First-principles data

## LiZnPO4·H2O [Pca21]
r2SCAN results
conduction-band effective mass along c: 0.52 m₀
electron effective mass m<sub>e</sub>* along the b direction: 0.53 m₀
electron mass parallel to the a-axis: 0.54 m₀

## B-terminated aluminium diboride-type TiB<sub>2</sub>(0001) with a TiAl(101) overlayer
r2SCAN+rVV10 results
W<sub>sep</sub>: 5.24 J m-2
adhesion work (no more than twice the surface energy of the metal): 4.09 J m-2
contact angle (CA): 0 deg
metal–substrate distance: 1.88 Å

## HgAg<sub>2</sub>SiSSe<sub>3</sub> [Cm, no. 8]
PBEsol results
remark: without LO-TO splitting
ω<sub>max</sub>(Γ): 475 cm^-1

## Sc2Co [I4/mcm]
r2SCAN results
absorption cross section per particle volume (C<sub>abs</sub>/V) for a small sphere immersed in water, 400 to 700 nm: 16 μm²/μm³
absorption cross section per particle volume (C<sub>abs</sub>/V) for a small sphere immersed in water, 700 to 1350 nm: 5.2 μm²/μm³

## Rb₂LiPS₄ [Fddd, no. 70]
r2SCAN+rVV10 results
distance to the convex hull: 47 meV/atom
cohesive energy per atom: 3.53 eV/atom
crystal density: 2.61 g/cc

## SnGeSe3 [P-31m]
r2SCAN+rVV10 results
unscreened free-carrier plasma energy ħω_p: 2.41 eV
lowest plasmon energy: 0.84 eV
width of the transparent region above the plasmon frequency: 0.31 eV
solar-weighted absorptance of an optically thick sample: 66 %
VLT (10 nm film): 43 %
spectral width of the indefinite-permittivity range: 0.06 eV

## Al<sub>2</sub>MgSe<sub>4</sub> [P-42m, no. 111]
PET-OMAD-S (machine-learned potential) results
min. optical phonon freq. at Γ (imag. as negative): 81.73 cm^-1
lattice thermal conductivity at 300 K, averaged over x, y and z: 9.176 W/m-K
κ<sub>ph</sub>(300 K) perpendicular to the c axis: 10.79 W/m-K
κ<sub>L</sub>,c(300 K): 5.957 W/m-K
average κ<sub>L</sub> at 300 K (isotopically pure): 9.539 W/m-K

## Bi<sub>4</sub>Cu<sub>2</sub>Ba [Cmmm, no. 65]
r2SCAN+D3(BJ) results
cell volume per atom: 28 Å³ per atom

## melt-quenched amorphous Hf–Al–Si–O–N (21.6 at.% Hf, 13.5 at.% Al, 3.5 at.% Si, 42.9 at.% O and 18.4 at.% N)
r2SCAN+rVV10 results
remark: a learned potential made the glass
average Al Born effective charge Z*: 2.93 e
average Hf Born effective charge Z*: 4.69 e
average N Born effective charge Z*: -2.86 e
average O Born effective charge Z*: -2.35 e
average Si Born effective charge Z*: 3.31 e

## Al<sub>7</sub>Ag<sub>4</sub>Ca<sub>3</sub> [C2/m, no. 12]
r2SCAN results
ε<sub>1</sub> at 633 nm: -11
imaginary part of the dielectric function at 633 nm: 23

## SnFe<sub>2</sub>Cu<sub>6</sub>S<sub>8</sub> [P-4m2, no. 115]
r2SCAN results
remark: not the ground state
cell volume per atom: 18 Å³ per atom
experimental value: volume 18.22 Å³/atom (diffraction)

## PtBa<sub>2</sub>Se [R-3m, no. 166]
r2SCAN+rVV10 results
phonon free energy at 50 K: 14 meV/atom
phonon free energy at 100 K: 4 meV/atom
phonon free energy at 200 K: -30 meV/atom
phonon free energy at 298 K: -76 meV/atom
phonon free energy at 600 K: -262 meV/atom
phonon free energy at 1000 K: -569 meV/atom

## Ni<sub>2</sub>Y<sub>3</sub>Si<sub>4</sub> [C2/m, no. 12]
r2SCAN results
cell volume per atom: 18 Å³ per atom

## CuSiF<sub>6</sub>·4H<sub>2</sub>O [P2<sub>1</sub>/c, no. 14]
r2SCAN+U+rVV10 results
distance to the convex hull: 0.0 meV/atom
crystal density: 2.75 g/cc
experimental value: density 2.535 g/cm³ (monoclinic)

## rock-salt calcium monoselenide [Fm-3m, no. 225], uniaxial strain ∥ [111]: +0.5%
optB88-vdW results
energy relative to the unstrained structure: 0.156 meV/atom
σ (uniaxial, tension positive): 0.376 GPa

## IrRh<sub>6</sub>Cr<sub>5</sub> [Immm, no. 71]
r2SCAN results
average QTAIM atomic volume of Cr: 10.2 Å³
average QTAIM atomic volume of Rh: 15.9 Å³
average QTAIM atomic volume of Ir: 16.4 Å³

## Zn<sub>2</sub>Sr<sub>2</sub>GeSi [P-6m2, no. 187]
r2SCAN results
Sr 4d partial density of states at the Fermi level per eV per Sr atom: 0.27
Zn 3d partial density of states at the Fermi level per eV per Zn atom: 0.004
Ge 4s partial density of states at the Fermi level per eV per Ge atom: 0.001
Ge 4p partial density of states at the Fermi level per eV per Ge atom: 0.14
Si 3p partial density of states at the Fermi level per eV per Si atom: 0.082

## Al<sub>2</sub>CaSe<sub>2</sub>S<sub>2</sub> [Cccm, no. 66], temperature: 600 K
r2SCAN results
median speed of heat-carrying phonons along the highest-κ direction: 2.0 km s⁻¹
median relaxation time τ of the heat carriers in the direction of maximum thermal conductivity: 1.6 ps

## Cr<sub>2</sub>MnK<sub>3</sub>Se<sub>6</sub> [C2/m, no. 12]
r2SCAN results
cell volume per atom: 24 Å³ per atom

## diamond-cubic carbon, interstitial Fe (Fe<sub>i</sub>) diffusion, q=+1, unpaired electrons: 1
RPA+ on r2SCAN's orbitals results
barrier to long-range migration in 3D: 1.26 eV

## ZnPd<sub>4</sub>MgSc<sub>2</sub> [R-3m, no. 166]
r2SCAN results
electron occupation of the 3d subshell per scandium atom: 1.8
Sc 3d-band center vs. E<sub>F</sub> (occupied states): -2.69 eV
electron occupation of the 4d subshell per palladium atom: 9.4
Pd 4d-band center vs. E<sub>F</sub> (occupied states): -3.49 eV
electron occupation of the 3d subshell per zinc atom: 10
Zn 3d-band center vs. E<sub>F</sub> (occupied states): -7.29 eV

## Li4ZnSeO6 [C2]
r2SCAN results
hole mass along the b-axis: 2.1 m₀
effective mass of holes in a direction inclined at 6° to [101]: 2.2 m₀
effective mass of holes in a direction inclined at 6° to [10−1]: 8.6 m₀

## V<sub>6</sub>CSe<sub>2</sub> [C2/m, no. 12]
r2SCAN results
DOS within ~0.2 eV of E<sub>F</sub>: 0.751 states/eV per atom

## AlFeF<sub>6</sub> [R-3, no. 148]
r2SCAN+U results
average QTAIM atomic volume of Fe: 7.1 Å³
average QTAIM atomic volume of Al: 3.0 Å³
average QTAIM atomic volume of F: 13.8 Å³

## PtNiCoFe [Pmmm, no. 47]
r2SCAN results
second-order elastic constant C<sub>44</sub>: 126 GPa
second-order elastic constant C<sub>55</sub>: 130 GPa
second-order elastic constant C<sub>66</sub>: 169 GPa

## rock-salt KF(100) covered by half-Heusler ZrCoBi(110)
r2SCAN+rVV10 results
W<sub>sep</sub>: 0.580 J m-2
shortest interfacial contact distance: 2.12 Å
interface dipole potential: 3.70 eV

## SnGe<sub>3</sub>O<sub>8</sub> [C2/m, no. 12], neutral vacant O site (site 2 of 3), 36-atom simulation cell, with respect to the elemental phases
r2SCAN results
ΔE<sub>f</sub>: 4.2 eV

## CuSi<sub>2</sub>P<sub>3</sub> [Cc, no. 9]
r2SCAN with spin–orbit coupling results
band gap E<sub>g</sub> including spin-orbit coupling (r2SCAN): 0.52 eV

## CdSiN<sub>2</sub> [I-42d, no. 122], ε<sub>biax</sub> = +1.2% in the (001) plane
SOGGA results
min. optical phonon freq. at Γ (imag. as negative): 121.8 cm^-1
average ε<sub>∞</sub>: 5.896
polarization-averaged long-wavelength refractive index: 2.428
linear birefringence (e-ray index minus o-ray index): -0.068

## Ba2LiO2F [R-3m]
SevenNet-0 (machine-learned potential) results
formation enthalpy: -2.6 eV/atom

## AgCo<sub>2</sub>Sb<sub>4</sub> [R-3m, no. 166]
HSE06 results
calculated energy band gap: 0.0 eV

## NpMnCsS<sub>3</sub> [P2<sub>1</sub>/m, no. 11]
r2SCAN+rVV10 results
electron occupation of the 5p subshell per cesium atom: 6.0
VBM-referenced center of mass of the occupied Cs 5p partial DOS: -9.40 eV
electron occupation of the 3d subshell per manganese atom: 5.4
VBM-referenced center of mass of the occupied Mn 3d partial DOS: -3.70 eV
electron occupation of the 6d subshell per neptunium atom: 2.0
electron occupation of the 5f subshell per neptunium atom: 4.2